A15 V3Ir [Pm-3n] | r²SCAN | volume per atom: 13 Å³ per atom [experiment: volume = 13.70 Å³/atom (diffraction)]
Ba5Ga5As [P-6m2] | r²SCAN | volume per atom: 30 Å³ per atom
nitrogen (N) [P63/mmc], ε_biax = +2% in the (0001) plane | LDA | volume per atom: 18 Å³ per atom
AgCd2GaSe4 [Cm], +2% biaxial strain in the (010) plane | SevenNet-0+D3(BJ) (machine-learned potential) | volume per atom: 27 Å³ per atom
KNa3Ag2P2 [Pm] | r²SCAN | volume per atom: 23 Å³ per atom
Sr2ZrPd3Sb4 [P-4m2] | r²SCAN | volume per atom: 25 Å³ per atom
Ag4SnSb [P4/mmm], +0.5% biaxial strain in the (110) plane | AM05 | volume per atom: 20 Å³ per atom
LaAgAl2 [Cmcm] | r²SCAN | volume per atom: 23 Å³ per atom
NbS [P-6m2], +1% biaxial strain in the (10-10) plane | PET-MAD-S 1.6 (machine-learned potential) | volume per atom: 16 Å³ per atom [experiment: unstrained NbS (P-6m2): volume = 15.55 Å³/atom (diffraction)]
ThTe4 [I422] | r2SCAN+rVV10 | volume per atom: 35 Å³ per atom
ScAg2O4 [I41/a], ε_biax = +1% in the (001) plane | PET-OMat-S (machine-learned potential) | volume per atom: 12 Å³ per atom
triclinic bikitaite (Li2Al2Si4O11(OH)2·H2O) | r²SCAN | volume per atom: 11 Å³ per atom
Mg11Ir4In9 [Cmmm] | r²SCAN | volume per atom: 20 Å³ per atom
carbon dioxide (CO2) [R-3m] | r2SCAN+rVV10 | volume per atom: 13 Å³ per atom [experiment: CO2 (Pa-3): volume = 14.82 Å³/atom (150 K, diffraction)]
BaCaAg2As2 [P-3m1] | PBEsol | volume per atom: 24 Å³ per atom
TiNi2 [Fd-3m] | r2SCAN+rVV10 | volume per atom: 12 Å³ per atom
ScAlCr2O6 [R3] | r2SCAN+U | volume per atom: 10 Å³ per atom
MnSe2I12 [C2/m] | r2SCAN+U+rVV10 | volume per atom: 46 Å³ per atom
FeCu2 [Fmmm], -0.75% biaxial strain in the (001) plane | MACE-MPA-0 (machine-learned potential) (remark: not the ground state) | volume per atom: 12 Å³ per atom
orthorhombic perovskite lanthanum indate | r²SCAN | volume per atom: 14 Å³ per atom [experiment: volume = 13.97 Å³/atom (295 K, diffraction)]
RuPtP [F-43m] | LDA | volume per atom: 14 Å³ per atom
Ba3TiSb3 [Cmce] | r2SCAN+rVV10 | volume per atom: 39 Å³ per atom
Mg3Rh3Zn [Cmmm] | r²SCAN | volume per atom: 16 Å³ per atom
RhSn2 [Fm-3m] | r²SCAN | volume per atom: 21 Å³ per atom [experiment: RhSn2 (I4/mcm): volume = 19.25 Å³/atom (diffraction)]